Simulation summary

At the r²SCAN level, SrCo2GeN in Cmcm shows a ΔE_hull of 38 meV/atom, an E_coh of 4.39 eV atom⁻¹, a DOS(EF) of 0.37 per eV per atom, an unenhanced Sommerfeld coefficient γ of 4.35 mJ/(mol K²) and a mass per unit volume of 6.61 g/cc.
According to r²SCAN, Cu1 La1 Pd1 in C2/m has a ΔE_hull of 35 meV/atom, an E_coh of 4.52 eV atom⁻¹, a DOS(EF) of 0.60 per eV per atom, an unenhanced Sommerfeld coefficient γ of 4.26 mJ/(mol K²) and a mass per unit volume of 8.15 g/cc.
According to r²SCAN, Ag2 Ba1 Mg6 in P4/mmm has a ΔE_hull of 46 meV/atom, an E_coh of 2.12 eV atom⁻¹, a DOS(EF) of 0.46 per eV per atom, an unenhanced Sommerfeld coefficient γ of 9.81 mJ/(mol K²) and a mass per unit volume of 3.70 g/cc.
At the PBEsol+DMFT level, Mo3 Ni1 Ta2 in R-3m shows an electronic specific heat coefficient of 21.690 mJ/(mol K²).
At the r²SCAN level, Ge3 La4 Rh1 in Pmm2 shows a ΔE_hull of 101 meV/atom, an E_coh of 4.97 eV atom⁻¹, a DOS(EF) of 0.68 per eV per atom, an unenhanced Sommerfeld coefficient γ of 12.80 mJ/(mol K²) and a mass per unit volume of 6.95 g/cc.
According to r²SCAN, Bi1 O5 Y2 in P2_1/c has a ΔE_hull of 101 meV/atom, an E_coh of 5.86 eV atom⁻¹, a DOS(EF) of 0.06 per eV per atom, an unenhanced Sommerfeld coefficient γ of 1.20 mJ/(mol K²), a mass per unit volume of 7.07 g/cc and a formation energy with SOC of -2.716 eV atom⁻¹.
According to PET-OMAD-S (machine-learned potential), ScInN2 in P4/nmm has an entropy at 298.15 K of 79.80 J/(mol K).
According to r²SCAN, Cr2 N6 Pu3 in I4/mmm has a ΔE_hull of 0.0 meV/atom, an E_coh of 5.37 eV atom⁻¹, a DOS(EF) of 0.47 per eV per atom, an unenhanced Sommerfeld coefficient γ of 12.1 mJ/(mol K²), a mass per unit volume of 11.38 g/cc and a formation energy with SOC of -1.252 eV atom⁻¹.
According to PBEsol+DMFT, titanium diarsenide (TiAs2) in P6_422 has an electronic specific heat coefficient of 4.047 mJ/(mol K²).
At the PBEsol, harmonic, at constant volume level, CuAu-ordered Ga2SbAs (element: Sb) shows an isochoric heat capacity at T = 298 K from harmonic lattice dynamics (DFT-PBEsol) of 94.4 J/(mol K).
At the r²SCAN level, Nb1 Ta1 V4 in F-43m shows a ΔE_hull of 15 meV/atom, an E_coh of 5.60 eV atom⁻¹, a DOS(EF) of 1.85 per eV per atom, an unenhanced Sommerfeld coefficient γ of 26.16 mJ/(mol K²), a mass per unit volume of 8.82 g/cc and a formation energy with SOC of -0.088 eV atom⁻¹.
At the PBEsol+DMFT level, Al5 Fe1 Ti4 in P4/mmm shows an electronic specific heat coefficient of 27.03 mJ/(mol K²).
According to PBEsol+DMFT, mu-Mo6Co7 has an electronic specific heat coefficient of 56.15 mJ/(mol K²).
At the r2SCAN+rVV10 level, Ba1 Mg1 P1 Ru1 in P4/nmm shows a ΔE_hull of 125 meV/atom, an E_coh of 4.23 eV atom⁻¹, a DOS(EF) of 0.40 per eV per atom, an unenhanced Sommerfeld coefficient γ of 3.72 mJ/(mol K²) and a mass per unit volume of 4.69 g/cc.
At the r²SCAN level, Gd1 Ir2 in Fd-3m shows a ΔE_hull of 0.0 meV/atom, an E_coh of 6.92 eV atom⁻¹, a DOS(EF) of 0.45 per eV per atom, an unenhanced Sommerfeld coefficient γ of 3.18 mJ/(mol K²), a mass per unit volume of 16.62 g/cc and a formation energy with SOC of -0.838 eV atom⁻¹. Measurements on Gd1 Ir2 (Fd-3m) find a formation enthalpy of -210 kJ/mol (powder, direct synthesis calorimetry).
At the PBEsol+DMFT level, MgLuNi4 in F-43m shows an electronic specific heat coefficient of 14.184 mJ/(mol K²).
According to PBEsol+DMFT, Cu4 Ga2 Sc1 Ti1 in P4/mmm has an electronic specific heat coefficient of 20.712 mJ/(mol K²).
According to r2SCAN+rVV10, In1 La2 N1 Y1 in P4/mmm has a ΔE_hull of 38 meV/atom, an E_coh of 5.13 eV atom⁻¹, a DOS(EF) of 0.42 per eV per atom, an unenhanced Sommerfeld coefficient γ of 5.00 mJ/(mol K²) and a mass per unit volume of 6.50 g/cc.
According to r²SCAN, Co1 Hf1 P1 in P2_1/m has a ΔE_hull of 33 meV/atom, an E_coh of 5.89 eV atom⁻¹, a DOS(EF) of 0.31 per eV per atom, an unenhanced Sommerfeld coefficient γ of 2.16 mJ/(mol K²), a mass per unit volume of 11.07 g/cc and a formation energy with SOC of -1.066 eV atom⁻¹.
According to r²SCAN, Ga3 Os1 in P4_2/mnm has a vibrational entropy S_vib at T = 50 K of 13.6 J/(mol K), a vibrational entropy S_vib at T = 100 K of 46.4 J/(mol K), a vibrational entropy S_vib at T = 200 K of 100.0 J/(mol K), a vibrational entropy S_vib at T = 298 K of 136.4 J/(mol K), a vibrational entropy S_vib at T = 600 K of 203.6 J/(mol K) and a vibrational entropy S_vib at T = 1000 K of 254.0 J/(mol K).
At the r²SCAN level, CsOsIrP2 in I-4m2 shows a ΔE_hull of 0.0 meV/atom, an E_coh of 5.22 eV atom⁻¹, a DOS(EF) of 0.22 per eV per atom, an unenhanced Sommerfeld coefficient γ of 2.60 mJ/(mol K²), a mass per unit volume of 8.41 g/cc and a formation energy with SOC of -0.648 eV atom⁻¹.
At the r2SCAN+rVV10 level, Cr1 Sn1 Te3 in R-3 shows a ΔE_hull of 83 meV/atom, an E_coh of 3.21 eV atom⁻¹, a DOS(EF) of 0.46 per eV per atom, an unenhanced Sommerfeld coefficient γ of 5.40 mJ/(mol K²), a mass per unit volume of 6.25 g/cc and a formation energy with SOC of -0.259 eV atom⁻¹.
At the PBEsol+DMFT level, Co3 Pd1 Pt2 in Amm2 shows an electronic specific heat coefficient of 136.26 mJ/(mol K²).
At the r²SCAN level, ScCuGa5 in P4/mmm shows a ΔE_hull of 30 meV/atom, an E_coh of 3.46 eV atom⁻¹, a DOS(EF) of 0.35 per eV per atom, an unenhanced Sommerfeld coefficient γ of 5.74 mJ/(mol K²) and a mass per unit volume of 6.51 g/cc.
According to PBEsol+DMFT, the (110) surface of VCo8 in I4/mmm (10.4 Å film) has an electronic specific heat coefficient of 125.10 mJ/(mol K²).
At the r²SCAN level, AuGaSi in C2/m shows a ΔE_hull of 125 meV/atom, an E_coh of 3.66 eV atom⁻¹, a DOS(EF) of 0.29 per eV per atom, an unenhanced Sommerfeld coefficient γ of 2.04 mJ/(mol K²), a mass per unit volume of 8.97 g/cc and a formation energy with SOC of -0.043 eV atom⁻¹.
According to r²SCAN, Ag1 Pd9 Ti2 in P4/mmm has a ΔE_hull of 3 meV/atom, an E_coh of 4.57 eV atom⁻¹, a DOS(EF) of 0.53 per eV per atom, an unenhanced Sommerfeld coefficient γ of 14.9 mJ/(mol K²) and a mass per unit volume of 10.7 g/cc.
At the PBEsol+DMFT level, a Co1 La1 Sb2(101) slab in P4/nmm (d_slab = 8.0 Å) shows an electronic specific heat coefficient of 18.412 mJ/(mol K²).
According to r2SCAN, harmonic, Ag2 Ge1 Mg1 O4 in I-4 has a r2SCAN ratio of the top to the bottom of the first phonon gap (1 if gapless) of 1.05, a r2SCAN zero-point vibrational energy of 59.2 meV/atom and a vibrational contribution to the entropy at 298 K using the r²SCAN functional of 217.6 J/(mol K).
At the PBEsol+DMFT level, N2 Ni1 O1 Pb3 in P4/mmm shows an electronic specific heat coefficient of 8.904 mJ/(mol K²).
At the r²SCAN level, Rh5Ir7 in C2/m shows a ΔE_hull of 32 meV/atom, an E_coh of 6.42 eV atom⁻¹, a DOS(EF) of 1.06 per eV per atom, an unenhanced Sommerfeld coefficient γ of 30.0 mJ/(mol K²), a mass per unit volume of 18.37 g/cc and a formation energy with SOC of -0.007 eV atom⁻¹.
At the r²SCAN level, C1 Cr1 In1 Mn1 in P-3m1 shows a ΔE_hull of 12 meV/atom, an E_coh of 4.22 eV atom⁻¹, a DOS(EF) of 0.29 per eV per atom, an unenhanced Sommerfeld coefficient γ of 2.80 mJ/(mol K²) and a mass per unit volume of 7.26 g/cc.